Computed values

Formula  Symmetry  Case  Method  Remark  Result  measured
a-SiO2-MgO (molar ratio 82:18)  -  -  HSE06  a learned potential made the glass  calculated band gap including tail states 5.738 eV  -
RhAg2Au8  No. 12  -  r²SCAN  -  Vzz(Rh) -2.25 ×10²¹ V/m²; electric field gradient asymmetry η at the rhodium nucleus 0.31; Vzz(Ag) 1.31 ×10²¹ V/m²  -
Zr5TiN6  No. 193  -  r²SCAN  -  total magnetic moment per atom 0.0 μB/atom  -
orthorhombic PbO  -  -  r2SCAN+rVV10  -  average volume per atom 19 A^3/atom  volume 19.30 Å³/atom (diffraction)
6H hexagonal perovskite Ba3Cr2MoO9  -  for T = 600 K  r2SCAN+U  -  κL,a 3.1 W m-1 K-1; lattice thermal conductivity κl in the b direction 3.1 W m-1 K-1; phonon thermal conductivity parallel to c 3.6 W m-1 K-1  -
B2 RhAl  -  -  AM05  -  lattice parameter along the a axis 2.970 Å  a = 2.986 Å (CsCl type)
In2AlP3  No. 8  -  PBEsol  -  D_calc 4.798 g/cm^3; average nearest-neighbor distance ⟨dNN⟩ 2.432 Å; lattice parameter along the a axis 5.351 Å; unit cell dimension b 5.177 Å; unit-cell edge length c 8.890 Å; cell angle beta (conventional cell) 100.8 °  -
PdPt2Ag12Au21(0001)  No. 164  -  r²SCAN  -  CO adsorption energy (r2SCAN) -0.33 eV; COOH adsorption energy (r2SCAN) -0.31 eV; CO adsorption energy minus COOH adsorption energy with the r2SCAN meta-GGA functional -0.02 eV  -
RbPuVCl6  No. 163  -  r2SCAN+U+rVV10  -  average volume per atom 31 A^3/atom  -
Ti2NiAl  P4/mmm  -  r²SCAN  -  ħω_p 3.67 eV; rms Fermi velocity ⟨v_F²⟩^(1/2) 3.57 ×10⁵ m/s; interconnect figure of merit ρλ 14.0 ×10⁻¹⁶ Ω m²; smallest principal plasma frequency 2.80 eV; largest principal plasma frequency 4.03 eV; resistivity–mean free path product along the best axis 11.1 ×10⁻¹⁶ Ω m²  -
RbAgAu2S2  C2/m  -  r2SCAN + SOC  -  spin splitting ΔEVB 0.00 meV; spin-splitting coefficient αVB 0.00 eV Å; conduction-band spin splitting 0.00 meV; linear spin-splitting coefficient of the conduction band 0.00 eV Å  -
Fe5Co6Ga(001)  No. 71  17.9 Å thick film  optB86b-vdW  -  total magnetic moment per atom 1.9 μB/atom  -
V(CO3)2  C2/c  -  HSE06  -  magnitude of the largest V magnetic moment within atomic spheres 0.80 μB  -
Nb3Ru  No. 225  10 GPa  r²SCAN  without LO-TO splitting  highest phonon wavenumber at q = 0 (without LO–TO splitting) 246 cm⁻¹  -
In3Sn5  Pmmm  neutral In vacancy (next to 2 In and 10 Sn), 32-atom cell  BEEF-vdW  -  DOS within ~0.4 eV of EF 0.524 states/eV per atom  -
Nb2Mn3Ge  No. 166  neutral Mn vacancy, supercell of 24 atoms  PBEsol  -  DOS within ~0.4 eV of EF 1.131 states/eV per atom; near-EF spin polarization 28.45 %; largest atomic spin magnetic moment 1.050 μB  -